ZrMoPd6 in P4/mmm by r²SCAN -> volume 15 Å³ per atom
UMnSbN in P4/nmm by r2SCAN+rVV10 -> volume 19 Å³ per atom
ZnFe2Te4 in I-42m by r²SCAN -> volume 30 Å³ per atom
bcc vanadium, at 4 GPa by DFT-LDA -> volume 12 Å³ per atom; vs experimental value: V (Im-3m) at ambient pressure: volume = 13.88 Å³/atom (diffraction)
Ca3SbCl3 in Pm-3m by PET-MAD-S 1.6 (machine-learned potential) -> volume 30 Å³ per atom
KNaO in C2/m by r²SCAN -> volume 18 Å³ per atom
Cu5AuS4 in P-4 by r²SCAN -> volume 16 Å³ per atom
TaTi2C2N in P-3m1 by PET-OMAD-S (machine-learned potential) -> volume 10 Å³ per atom